PBEsol gives rhombohedral KNbO<sub>3</sub> [R3m, rhombohedral] (remark: doubtful) a lattice thermal conductivity κ<sub>L</sub> along c at 300 K of 8.091 W/mK. Experimentally, KNbO3 (orthorhombic, Amm2) has a thermal conductivity of 4 W/(m K). PBEsol gives AlBN<sub>2</sub> [R3m, rhombohedral] (uniaxial strain ε = +0.5% along [0001]) (remark: doubtful) a lattice thermal conductivity κ<sub>L</sub> along c at 300 K of 39.24 W/mK. PBEsol predicts that zinc-blende ZnO ((001) plane strained biaxially by +1.5%) (remark: doubtful) has a lattice thermal conductivity κ<sub>L</sub> along c at 300 K of 52.63 W/mK. As measured, unstrained ZnO (P63mc) has a thermal conductivity of 55 W/(m K) (along c, 295 K, time-domain thermoreflectance). PBEsol gives GaAl<sub>2</sub>N<sub>3</sub> [I4/mmm, tetragonal] (remark: doubtful) a lattice thermal conductivity κ<sub>L</sub> along c at 300 K of 19.39 W/mK. PBEsol predicts that NaInO<sub>2</sub> [R-3m, rhombohedral] (uniaxial strain ε = +1% along [0001]) (remark: doubtful) has a lattice thermal conductivity κ<sub>L</sub> along c at 300 K of 4.267 W/mK. PBEsol gives wurtzite MgSe [P63mc] (at 4.5 GPa) (remark: doubtful) a lattice thermal conductivity κ<sub>L</sub> along c at 300 K of 8.709 W/mK. PBEsol predicts that GeSiC2 [R3m] (remark: doubtful) has a lattice thermal conductivity κ<sub>L</sub> along c at 300 K of 119.4 W/mK.